Computed values

At the r2SCAN+rVV10 level, Ba<sub>7</sub>Fe<sub>6</sub>S<sub>14</sub> (C2/c) shows an energy above hull of 0.0 meV/atom, a cohesive energy of 4.88 eV/atom and a density of 4.25 g/cm³.

According to r2SCAN, La3NiAlS7 (P63) has a bulk modulus of 59 GPa.

According to SevenNet-0 (machine-learned potential), chalcopyrite zinc germanium diarsenide (-3% strain along the [100] axis, no transverse cell relaxation) has a lowest optical phonon at the zone centre (negative if imaginary) of 61.62 cm⁻¹.

At the HSE06 level, a random alloy of Ge0.629Pb0.371Te (R3m) shows a gaps to the conduction edge at other points (near k = (0.37, 0, 0.44)) of 1.25 eV and a gaps to the conduction edge at other points (zone-boundary point k = (0, 0, 1.5)) of 1.52 eV.

At the r2SCAN level, Ba<sub>2</sub>CuIr (R3m) ((0001) biaxial strain, ε = -0.75%) shows a strain normal to the (0001) plane of 0.256 %.

According to r2SCAN, MgTiRhAl (F-43m) has a bulk over shear modulus of 2.09, a longitudinal sound speed of 6.44 km/s, a transverse sound speed of 3.48 km/s, a mean sound speed of 3.89 km/s, a Debye temperature of 468 K and a minimum lattice thermal conductivity of 1.2 W/(m K).

At the r2SCAN+rVV10 level, CdSe<sub>2</sub>Zn (I-42d) shows a mean Bader charge (Cd) of 0.81 e, a mean Bader charge (Zn) of 0.83 e and a mean Bader charge (Se) of -0.82 e.

At the PBEsol level, FeLa<sub>2</sub>NaO<sub>6</sub> (R-3) shows a lowest optical phonon at the zone centre (negative if imaginary) of 87.14 cm⁻¹.

At the r2SCAN level, AuBa<sub>2</sub>Zn (Amm2) shows a volume of 35 Å³/atom.

At the r2SCAN level, Sr3ScTa2O9 (P-3m1) shows a states at the Fermi level per eV per atom of its element (Sr 4d) of 0.064, a states at the Fermi level per eV per atom of its element (Sc 3d) of 0.43, a states at the Fermi level per eV per atom of its element (Ta 5d) of 1.04 and a states at the Fermi level per eV per atom of its element (O 2p) of 0.030.

At the r2SCAN level, alpha-AlF3 (R-3c) shows an electron density of states mass of 0.55 m_e, an effective density of conduction states at 300 K of 1e+19 per cm³, a hole mass of 5.5 m_e, a hole density of states mass of 11 m_e, an effective density of valence states at 300 K of 8.7e+20 per cm³ and a distance to the next valence band of 0.00 eV.

According to HSE06, AlB<sub>4</sub>N<sub>5</sub> (I-4m2) has a theoretical band gap of 4.7 eV.

At the r2SCAN+rVV10 level, CsSmSe2 (R-3m) (remark: 4f moments left out) shows a magnetic moment of 0.0 μB/atom.

At the PBEsol level, SrPdSn2Si (I4mm) shows a lowest optical phonon at the zone centre (negative if imaginary) of 90.14 cm⁻¹.

At the HSE06 level, a (1 0 0) slab of As<sub>2</sub>GaIn (P-4m2) (6.2 Å thin film) shows a mean distance to the nearest neighbour of 2.528 Å, a distance between the film's outermost nuclei of 4.694 Å and a shortest distance between two atoms of 2.464 Å.

At the HSE06 level, a Bi dopant on a Si site (Bi<sub>Si</sub>) in Ca<sub>3</sub>OSi (Imma) (sublattice concentration 1/8) shows a theoretical widest gap near the Fermi level of 0.537 eV and a theoretical gap between filled and empty levels of 0.000 eV. In the lab, undoped Ca3OSi (Imma) shows a band gap of 0.87 eV (powder, diffuse reflectance).